DFT results

A neutral missing tin atom in a sheet of Sn2HfF8 (supercell of 33 atoms) was studied in r²SCAN, where its calculated largest energy gap near the Fermi level equals 4.597 eV and its calculated ε(lowest unoccupied) − ε(highest occupied) equals 4.597 eV.
Within r²SCAN+rVV10 with HSE06 band edges, Sn vacancy in Mg4SnSe6 (Cc) (remark: further charges may be stable) is found to have a free-to-bound emission linewidth at 300 K (hole capture in charge state -2) of 0.37 eV.
Within r²SCAN+rVV10, Tl2ZrBr4Cl2 (#12) is found to have a calculated Eg^dir of 3.06 eV and a calculated Eg^SOC of 2.96 eV.
Ti7VN8 (Fm-3m) was studied in r²SCAN, where its largest phonon frequency in the Brillouin zone equals 607 1/cm, its DOS-weighted average phonon frequency ωav equals 393 1/cm, its ΘD from the first moment of the phonon DOS equals 754 K, its maximum phonon gap equals 180 1/cm, its E_ZPE equals 73.1 meV per atom and its gravimetric heat capacity at constant volume (298 K) equals 0.588 J g⁻¹ K⁻¹.
Zn2SiO4 phase III (for T = 600 K) was studied in r²SCAN, where its lattice contribution to the thermal conductivity equals 5.1 W/(m K), its lattice thermal conductivity κl in the absence of isotopic disorder equals 5.2 W/(m K), its lattice thermal conductivity at a grain size of 100 nm equals 3.4 W/(m K), its phonon thermal diffusivity equals 1.7 mm²/s, its isochoric heat capacity Cv equals 2.99 MJ/(m³ K) and its mode-heat-capacity-weighted average anharmonic linewidth as a percentage of frequency equals 2.9.
A missing oxygen atom in fergusonite LaNbO4 (#15) (on the 8f position with (x, y, z) = (0.15, 0.29, 0.66)) was studied in DD-RSH-CAM (remark: further charges may be stable), where its double donor level (2+/1+) above Ev equals 4.53 eV, its double donor level (2+/1+) below Ec equals 2.05 eV, its donor level (1+/0) above Ev equals 4.63 eV and its donor level (1+/0) below Ec equals 1.96 eV.
La2Rh3Ni (R-3m) was studied in r²SCAN, where its E_f equals -0.65 eV atom⁻¹.
Within r²SCAN+U and HSE06, Y2CoPtO6 (P21/c) is found to have an εs of 15.5.
Within r²SCAN, RbN (P4/nmm) is found to have a net magnetization of 0.00 μB/atom.
Within r²SCAN, ErFe2Si2(101) (#139) (outermost layer Fe, subsurface Si) is found to have a workfunction of 4.44 eV.
Within r²SCAN, Hg4As2O7 (#62) is found to have an E above hull of 9 meV per atom, an E_coh of 3.02 eV atom⁻¹, a theoretical density of 7.83 g cm⁻³ and a heat of formation with spin-orbit effects included of -0.897 eV atom⁻¹.
Within r²SCAN, IrCu8 (#139) is found to have an absorption cross section per unit volume of a small sphere in water from 400 to 700 nm of 18 μm²/μm³ and an absorption cross section per unit volume of a small sphere in water from 700 to 1350 nm of 3.9 μm²/μm³.
Au8In2Ga (#71) was studied in r²SCAN, where its average net Bader charge per Au atom equals -0.34 e, its average net Bader charge per In atom equals 0.93 e and its average net Bader charge per Ga atom equals 0.82 e.
A pair made of a nitrogen interstitial and a niobium-on-hafnium substitution in monoclinic HfO2 was studied in r²SCAN (remark: Nb_Hf–N_i(-3) can rearrange into a lower defect; Nb_Hf–N_i can rearrange into a lower defect), where its transition level (3−/4−) above Ev equals 4.32 eV.
Within PET-OMat-S (machine-learned potential), Ru2Ni3Al5 (#65) is found to have an E_f of -0.68 eV atom⁻¹.
Within HSE, a native scandium interstitial in Sc11Nb3O24 (#1) (remark: further charges may be stable) is found to have a triple donor level (3+/2+) above Ev of 3.61 eV, a triple donor level (3+/2+) below Ec of 1.19 eV, a double donor level (2+/1+) above Ev of 4.36 eV and a double donor level (2+/1+) below Ec of 0.44 eV.
Conduction electrons in AgAuP3 (#12) was studied in r²SCAN + SOC (remark: The undoped crystal's own electrons and holes change the coefficient by 10 μV/K or more up to 10¹⁸ per cm³ at 300 K, up to 10¹⁹ at 600 K and up to 10¹⁹ at 900 K, and the second set's often at heavier doping and lower temperature too. Those values hang on the gap, and on giving electrons and holes the same relaxation time. r2SCAN usually makes a gap too narrow. HSE06 gives these bands a gap of 0.56 eV), where its S (600 K, doping 1e+18 cm⁻³) equals -126 μV K⁻¹, its S (600 K, doping 1e+19 cm⁻³) equals -215 μV K⁻¹ and its S (600 K, doping 1e+20 cm⁻³) equals -98 μV K⁻¹.
FeRu5 (Amm2) was studied in r²SCAN, where its C11 equals 581 GPa, its C12 equals 156 GPa, its C13 equals 175 GPa, its C22 equals 531 GPa, its C23 equals 179 GPa and its C33 equals 513 GPa.
Within r²SCAN, La3Ru3Ga (#63) is found to have a plasma frequency of 2.88 eV, a root-mean-square Fermi velocity of 3.40 ×10⁵ m/s, an interconnect figure of merit ρλ of 21.8 ×10⁻¹⁶ Ω m², a lowest plasma frequency ωp of 2.26 eV, a highest plasma frequency ωp in any direction of 3.72 eV and a figure of merit ρλ along the optimal transport axis of 13.2 ×10⁻¹⁶ Ω m².
Within HSE, a native tantalum interstitial in Zn2TaN3 (#36) (remark: further charges may be stable) is found to have a double donor level (2+/1+) above Ev of 2.57 eV and a double donor level (2+/1+) below Ec of 0.92 eV.
Within r²SCAN, SrPt2B (#180) is found to have a R(450 nm) of 47 %, a R(550 nm) of 46 %, a R(633 nm) of 53 % and a R(650 nm) of 54 %.
Within r²SCAN, Sc4Rh3Au (#123) is found to have an interband ε2 at 0.5 eV of 58, an interband ε2 at 0.75 eV of 48, an interband ε2 at 1 eV of 33, an interband ε2 at 1.25 eV of 22, an interband ε2 at 1.5 eV of 16 and an interband ε2 at 2 eV of 7.6.
Within r²SCAN, MgPdSn3 (#12) is found to have a hyperbolic bandwidth of 0.00 eV and a mean imaginary part of the interband dielectric function from 800 to 2500 nm of 58.
Within rVV10, hexagonal MnPtGa (P63/mmc) is found to have a cell parameter a of 4.379 Å and a c lattice constant of 5.565 Å. Experimentally, it has a = 4.331, c = 5.574 Å (300 K, neutron powder diffraction).
Within r²SCAN, Ag2CdGeSe3Te (#8) (+0.8% equibiaxial strain in (010)) is found to have a d_max from Te to its first coordination shell of 2.850 Å and a strain perpendicular to the (010) plane of -0.804 %.
Within r²SCAN, Nb3CrMn2C (#227) (remark: the magnetic order is undecided) is found to have a net magnetization of 0.00 μB/atom.
Pbam PbZrO3(001) on Fm-3m PbS(100) was studied in r²SCAN+rVV10 with HSE06 band edges, where its Ev(PbZrO3) - Ev(PbS) equals -1.75 eV and its Ec(PbZrO3) - Ec(PbS) equals 1.34 eV.
Within r²SCAN+rVV10 with HSE06 band edges, an arsenic-on-germanium substitution in GeSiS3 (#14) is found to have an unpaired electron number in the q = +1 state of 0.00, an unpaired electron number in the q = 0 state of 1 and an unpaired electron number in the q = -1 state of 0.00.
Within r²SCAN, the (001) surface of Mg3ZnO4 (P4/mmm) (ending in MgO over MgO and MgO and, on the other side, ending in ZnO over MgO) is found to have a mean specific surface energy of 0.98 J m-2, a position of filled surface states above the valence band edge of 0.17 eV, a depth of empty surface states below the conduction band minimum of 1.04 eV and a directionally averaged mean tensile surface stress f of 4.1 N/m.
KZnSb (#194) (for T = 300 K) was studied in r²SCAN+rVV10, where its percentage ratio of third-order to harmonic forces under classical thermal sampling equals 22, its percent of heat-carrying phonon scattering due to four-phonon processes equals 17 and its coherence contribution to lattice thermal conductivity in percent equals 2.
Cs5Sb2Br2 (#64) was studied in r²SCAN+rVV10, where its minimum Sb–Sb interatomic distance equals 2.78 Å and its Cs–Br nearest-neighbor distance equals 3.63 Å.
KRhTeO6 (#149) was studied in r²SCAN, where its electron effective mass m* equals 25.00 m_0.